the RPA on the volume (on PBE's orbitals) gives CuCN (P63mc) a volume by the RPA of 12.13 Å³ per atom.
the RPA on the volume (on PBEsol's orbitals) gives NaB₂CN (Pmc2₁, No. 26) a volume by the RPA of 10.65 Å³ per atom.
the RPA on the volume (on PBEsol's orbitals) gives Al₂ZnNa₂O₅ (C2/m, No. 12) a volume by the RPA of 9.61 Å³ per atom.
the RPA on the volume (on PBEsol's orbitals) gives cadmium tin phosphide chalcopyrite a volume by the RPA of 25.11 Å³ per atom.
the RPA on the volume (on PBEsol's orbitals) gives SrLaTcN4 (P21/c) a volume by the RPA of 15.74 Å³ per atom.
the RPA on the volume (on PBEsol's orbitals) gives SrAl2Se4 (Cccm) a volume by the RPA of 26.59 Å³ per atom.
the RPA on the volume (on PBEsol's orbitals) predicts that Rb₃Sb₂Br₉ (P-3m1, No. 164) has a volume by the RPA of 35.46 Å³ per atom. Measurements on it find a volume of 37.89 Å³/atom (diffraction).
the RPA on the volume (on PBEsol's orbitals) gives BeFeSi (Fdd2, No. 43) a volume by the RPA of 9.93 Å³ per atom.
the RPA on the volume (on PBEsol's orbitals) gives antiperovskite Rb₃OBr a volume by the RPA of 32.56 Å³ per atom.
the RPA on the volume (on PBEsol's orbitals) gives dicesium disulfide (Cs₂S₂) (Immm, No. 71) a volume by the RPA of 41.91 Å³ per atom. As measured, Cs2S2 (Immm) has a volume of 43.97 Å³/atom (diffraction).